| Crystal | Symmetry | Theory | Result | measured |
|---|---|---|---|---|
| SnAuPSe₃ | P1̄ | r2SCAN+rVV10 | effective hole mass along a direction tilted 12° from the normal to the b–c plane 0.38 m_e; m* of holes at 17° from the normal to (001) 0.86 m_e; mh* (18° from b) 2.2 m_e | - |
| HfNb2C3 | Immm | DFT-r2SCAN | single-crystal elastic constant C44 187 GPa; single-crystal elastic constant C55 249 GPa; single-crystal elastic constant C66 188 GPa | - |
| hafnium titanium sulfide (HfTiS₆) | Pm | r2SCAN+rVV10 | ΔE_hull 11 meV/atom; energy of cohesion 5.02 eV per atom; D_calc 4.45 g/cm^3; ΔEf with SOC -1.265 eV per atom | - |
| platinum oxide (PtO₂) | R3̄m | r2SCAN+rVV10 | shear modulus 53.0 GPa; Young's modulus 134 GPa; negative ratio of transverse to axial strain 0.26; D_calc 10.6 g/cm^3; modulus of hydrostatic compression 59.0 GPa; universal anisotropy 8.8 | PtO2 (P-3m1): density 10.2 g/cm³; PtO2 (Pa-3): bulk modulus 314 GPa |